Crystal	Space group	Case	Theory	Remark	Result	lab value
GaPt<sub>8</sub>	#139	-	HSE	-	density of states within about 0.2 eV of the Fermi level 0.753 states/eV per atom	-
magnesium germanium nitride	#8	missing germanium atom, 2a position with (x, y, z) = (0.75, 0, 0.27)	r2SCAN with HSE06 band edges	further charges may be stable	unpaired electrons (charge +2) 0.00; unpaired electrons (charge +1) 1; unpaired electrons (charge 0) 0.00; unpaired electrons (charge -1) 1; unpaired electrons (charge -2) 2; unpaired electrons (charge -3) 1	-
Ga<sub>5</sub>ZnMg<sub>2</sub>	#65	-	HSE	without LO-TO splitting	highest zone-center phonon frequency 235 cm-1	-
Nb7Ga24Sb	P4/mmm	-	r²SCAN	-	bulk modulus 123 GPa	-
CrNa<sub>3</sub>K<sub>3</sub>Br<sub>8</sub>	#12	-	r2SCAN + spin-orbit coupling	-	magnetic anisotropy constant 0.065 MJ/m³; magnetic anisotropy energy 0.19 meV per magnetic atom; spin magnetisation 0.10 T	-
LaAgBi2	P4/nmm	-	r2SCAN+rVV10	-	permittivity at 633 nm (ε1) 9.6; permittivity at 633 nm (ε2) 20	-
FeSn2O2Cl2	C2/m	-	r2SCAN+U+rVV10	-	mean electron effective mass 0.46 m_e	-
Cr<sub>2</sub>Tl<sub>3</sub>RbCl<sub>9</sub>	#164	-	r2SCAN+U+rVV10	-	electron mass (in the ab plane) 0.95 m_e; electron mass (along c) 2.6 m_e	-
C<sub>4</sub>H<sub>8</sub>Cl<sub>2</sub>GeO<sub>2</sub>	#15	-	HSE	-	theoretical least direct gap 5.47 eV; theoretical band gap with spin-orbit coupling 5.21 eV	-
NbTi<sub>2</sub>As<sub>2</sub>	#127	-	r²SCAN	-	nearest neighbours (Ti–As) 2.61 Å; nearest neighbours (Nb–As) 2.63 Å	-
Cs<sub>5</sub>SbSe<sub>4</sub>Br<sub>2</sub>	#38	-	r2SCAN+rVV10	-	volume 44.5 Å³/atom	-
Rh<sub>4</sub>Cr	#87	-	r²SCAN	-	net magnetic moment 0.35 μB/atom	-
Cu2AgIn	Fm-3m	-	r²SCAN	-	unscreened plasma energy of free electrons 8.99 eV; lowest plasmon 2.27 eV; width of clear window above plasmon 0.00 eV; plasmonic quality −ε1/ε2 at 633 nm 8.5; sunlight absorbed by an opaque piece 20 %; daylight through a 10 nm film 68 %	-
SnZnNi	#129	-	r²SCAN	-	plasma frequency 6.16 eV; rms Fermi velocity 6.90 ×10⁵ m/s; resistivity times mean free path 9.35 ×10⁻¹⁶ Ω m²; lowest plasma frequency 6.14 eV; highest plasma frequency 6.18 eV; resistivity times mean free path along best axis 9.01 ×10⁻¹⁶ Ω m²	-
Sr<sub>2</sub>SF<sub>2</sub>	#164	-	r²SCAN	-	electron density of states mass 0.55 m_e; effective density of conduction states at 300 K 1e+19 per cm³; distance to the next conduction band 1.63 eV; hole mass 2.6 m_e; hole density of states mass 6.1 m_e; effective density of valence states at 300 K 3.8e+20 per cm³	-
Ba2PtZn6Al	R-3m	-	r²SCAN	-	elastic constant (C11) 92.1 GPa; elastic constant (C12) 55.7 GPa; elastic constant (C13) 42.4 GPa; elastic constant (C33) 74.9 GPa; elastic constant (C44) 31.8 GPa; elastic constant (C14) -15.9 GPa	-
Al<sub>2</sub>CaBa<sub>2</sub>P<sub>4</sub>	#12	temperature: 300 K	r2SCAN+rVV10	-	median free path (heat carriers) 31 nm; median speed (heat carriers) 2.5 km/s; median lifetime (heat carriers) 13 ps	-
CuScP<sub>2</sub>	#42	-	r²SCAN	-	colour CIELAB (L*) 76; colour CIELAB (a*) -1; colour CIELAB (b*) 0.00; colour CIELAB (C*) 1	-
cubic zinc selenide (110)/orthorhombic cesium lead bromide (010) junction	-	-	r2SCAN+rVV10 with HSE06 band edges	-	valence offset (film less substrate) -0.0462 eV; conduction offset (film less substrate) 0.628 eV	-
monoclinic Gd2O3	C2/m	-	r²SCAN	-	bulk over shear modulus 2.36; longitudinal sound speed 5.23 km/s; transverse sound speed 2.72 km/s; mean sound speed 3.05 km/s; Debye temperature 372 K; minimum lattice thermal conductivity 1.0 W/(m K)	Debye temperature 362 K (polycrystal, from elastic constants, sonic resonance)
Ga<sub>2</sub>Ba<sub>3</sub>N<sub>4</sub>	#52	-	r²SCAN	-	mean electron effective mass 0.42 m_e	-
NaCl-type rubidium iodide	-	at the r2SCAN+rVV10 geometry	G₀W₀@r2SCAN	-	theoretical least direct gap 6.53 eV	band gap 6.1 eV (rocksalt)
Cu<sub>6</sub>Y<sub>2</sub>Ca	#191	-	r²SCAN	-	formation energy -0.17 eV/atom	-
Pd<sub>7</sub>CoY<sub>8</sub>Sb<sub>8</sub>	#216	-	r2SCAN+rVV10	-	net magnetic moment 0.00 μB/atom	-